Simulation summary

Task: estimate the PBEsol+U result for Li2EuSiO4 [P3121, #152] (remark: signs depend on the cell's orientation).
Answer: piezoelectric polarisation per unit strain, e11 0.17 C/m2 and piezoelectric polarisation per unit strain, e14 -0.03 C/m2

Task: estimate the r2SCAN+rVV10 result for C12H14N2O6P2Zn [P-1, #2].
Answer: B_0 23 GPa

Q: What does r2SCAN meta-GGA give for La2MgCu4Zn3 [P-4m2, #115]?
A: The unscreened plasma frequency is 4.43 eV, the r.m.s. Fermi speed is 4.50 ×10⁵ m/s, the ρ_0λ product is 12.1 ×10⁻¹⁶ Ω m², the minimum plasma energy ħω_p is 3.82 eV, the largest intraband plasma frequency is 4.71 eV and the figure of merit ρλ along the optimal transport axis is 10.6 ×10⁻¹⁶ Ω m².

Task: estimate the r2SCAN meta-GGA result for LaMg6Si2 [P4/mmm, #123].
Answer: partial DOS of La 5d states at E_F per eV and La atom 0.39, partial DOS of La 4f states at E_F per eV and La atom 0.084 and partial DOS of Si 3p states at E_F per eV and Si atom 0.20

Q: What does r2SCAN meta-GGA give for the (100) surface of zircon-type ScAsO4 [I41/amd]?
A: The surface formation energy is 0.69 J/m².

Q: What does revPBE0 give for Sr2ZrTiO6 [C2/m, #12]?
A: The theoretical E_gap is 4.96 eV.

Task: estimate the GGA-PBEsol result for Ca2Ni3CuSnSi [P3m1, #156].
Answer: N(E) within ~0.2 eV of E_F 0.536 states/eV per atom, Hill shear modulus 37.25 GPa, VRH Young's modulus 95.12 GPa, c11 184.8 GPa, c12 76.71 GPa and c13 21.47 GPa

Q: What does r2SCAN meta-GGA give for FrSc(SeO4)2 [P-3, #147]?
A: The average volume per atom is 18.3 Å³ per atom.

Q: What does r2SCAN meta-GGA give for MnGeOS [P4/nmm, #129]?
A: The electronic density of states at the Fermi level N(E_F) is 0.40 per eV per atom.

Q: What does HSE06 hybrid DFT give for BaZrSnO5 [C2/c, #15]?
A: The theoretical lowest direct band-gap energy E_dir is 4.205 eV and the optical transition energy (median) is 10.32 eV.

Q: What does r2SCAN+rVV10 with HSE06 band edges give for a Te2O5(10-1)/hexagonal MoTe2(0001) heterostructure?
A: The valence band offset ΔE_v (positive if lower in MoTe2) is -2.88 eV and the conduction band offset ΔE_c (positive if lower in MoTe2) is -0.754 eV.

Q: What does r2SCAN meta-GGA give for TiTaCr [Imma, #74]?
A: The average volume per atom is 15.2 Å³ per atom.

Q: What does r2SCAN with spin–orbit coupling give for zinc metavanadate [P-1, #2]?
A: The valence-band spin-splitting energy is 0.00 meV, the k-linear spin-splitting coefficient of the valence band is 0.00 eV Å, the spin-splitting energy ΔE (CB) is 0.00 meV and the spin-splitting coefficient α for conduction electrons is 0.00 eV Å.

Task: estimate the r2SCAN meta-GGA result for ScTiGa2 [P4/mmm].
Answer: magnitude of the Ti quadrupole coupling constant 2.06 MHz, highest Ti NQR frequency 0.441 MHz, principal EFG component V_zz at the Ga site -9.56 ×10²¹ V/m², EFG asymmetry parameter η at the Ga site 0.02, magnitude of the Ga quadrupole coupling constant 39.5 MHz and highest Ga NQR frequency 19.8 MHz

Task: estimate the r2SCAN meta-GGA result for YMgAg6 [C2/m, #12].
Answer: partial DOS of Y 4d states at E_F per eV and Y atom 1.20 and partial DOS of Ag 4d states at E_F per eV and Ag atom 0.044

Task: estimate the r2SCAN meta-GGA result for 4H-barium ruthenate.
Answer: largest atomic magnetic moment 0.96 μB, saturation magnetization 0.00 T, unsigned degree of spin polarisation at E_F 0.00 % and magnetic energy difference ΔE = E_other − E_FM (lowest-energy other order) -8 meV per magnetic atom
When BaRuO3 (3C cubic perovskite, Pm-3m) is measured, the saturation moment per atom is 0.16 μB.

Task: estimate the r2SCAN meta-GGA result for Ti4WGa3 [I4/mmm, #139].
Answer: ΔH_f -0.41 eV/atom

Task: estimate the r2SCAN meta-GGA result for Na4Sc3TcO8 [R-3m].
Answer: ΔH_f -2.70 eV/atom

Task: estimate the r2SCAN+rVV10 result for ZnSe(100)/K2PtS2(011).
Answer: work of separation per unit area 0.78 J/m², shortest nearest-neighbor distance across the interface 2.38 Å and interface dipole barrier 2.48 eV

Q: What does r2SCAN+rVV10 give for the 119Sn Mössbauer spectrum of Ag6SnTe4 [Fmm2, #42]?
A: The Sn isomer shift relative to CaSnO3 or SnO2 is 3.62 mm/s, the nuclear quadrupole splitting of Sn is -0.29 mm/s and the principal EFG component V_zz at the Sn site is 3.36 ×10²¹ V/m².

Task: estimate the HSE06 hybrid DFT result for Cs3CaCr2Br9 [P-3m1].
Answer: largest magnitude of the magnetisation integrated over one Cr-centred atomic sphere 3.62 μB

Q: What does r2SCAN meta-GGA give for Ba2RhIrN2 [Pmmm, #47]?
A: The density of states at the Fermi level with spin-orbit coupling is 0.37 per eV per atom.

Q: What does r2SCAN meta-GGA give for Sr2Au4AlSn3 [P-4m2, #115]?
A: The C_abs/V of a small sphere in water (400–700 nm) is 22 μm²/μm³ and the C_abs/V of a small sphere in water (700–1350 nm) is 6.5 μm²/μm³.

Task: estimate the r2SCAN meta-GGA result for Y2MgZrO6 [P21/c, #14].
Answer: rms displacement u_rms of Zr along [100] at T = 298 K 0.062 Å, rms displacement of Zr along the b axis at 298 K 0.061 Å, u_rms of Zr along c at 298 K 0.062 Å, rms displacement u_rms of O along [100] at T = 298 K 0.079 Å, rms displacement of O along the b axis at 298 K 0.076 Å and u_rms of O along c at 298 K 0.085 Å

Task: estimate the r2SCAN meta-GGA result for barium hafnium sulfide [P4/mbm, #127].
Answer: first-neighbor distance r(Hf–S) 2.51 Å and first-neighbor distance r(Ba–S) 3.23 Å

Q: What does r2SCAN meta-GGA give for BaPtIn2Ge [I4mm]?
A: The principal EFG component V_zz at the Ba site is 7.92 ×10²¹ V/m², the EFG asymmetry parameter η at the Ba site is 0.00, the magnitude of the Ba quadrupole coupling constant is 45.2 MHz, the highest Ba NQR frequency is 22.6 MHz, the principal EFG component V_zz at the In site is 13.3 ×10²¹ V/m² and the EFG asymmetry parameter η at the In site is 0.21.

Q: What does HSE06 hybrid DFT give for La16Ga16O47S [Imm2]?
A: The average volume per atom is 11.9 Å³ per atom.

Task: estimate the r2SCAN meta-GGA result for Pt3Ga5Si [C2/c, #15] (remark: metallic, and in good metals electrons carry most of the heat).
Answer: K/G 6.18, longitudinal acoustic velocity 4.05 km/s, transverse elastic wave velocity v_t 1.48 km/s, Debye sound velocity v_D 1.68 km/s, θ_Debye 194 K and κ_L,min 0.59 W/(m K)

Task: estimate the r2SCAN meta-GGA result for CuAuAl2O4 [P-6m2, #187] (at 300 K).
Answer: 50% thermal conductivity accumulation frequency at 100 nm grain size 214 1/cm and 90% thermal conductivity accumulation frequency at 100 nm grain size 424 1/cm

Q: What does HSE06 hybrid DFT give for HfIrCu [Cmcm, #63] (-1.6% biaxial strain in the (010) plane)?
A: The wavenumber of the lowest-lying optical phonon at the Brillouin zone centre (negative if imaginary) is 83.28 1/cm.

Task: estimate the r2SCAN+rVV10 with HSE06 band edges result for Fm-3m Ni(100) on Fm-3m MgS(100) (remark: this method failed a lab check: a barrier's change between two metals on one substrate).
Answer: φ_Bn 0.645 eV and φ_Bp 3.19 eV

Task: estimate the r2SCAN+U result for Ba2CoNbO6 [I4/mmm, #139] (at 300 K).
Answer: phonon thermal conductivity in the a direction inside one 100 nm grain 3.3 W/(m K), phonon thermal conductivity in the b direction inside one 100 nm grain 3.3 W/(m K) and intragranular κ_lat along the c axis (grain size 100 nm) 5.5 W/(m K)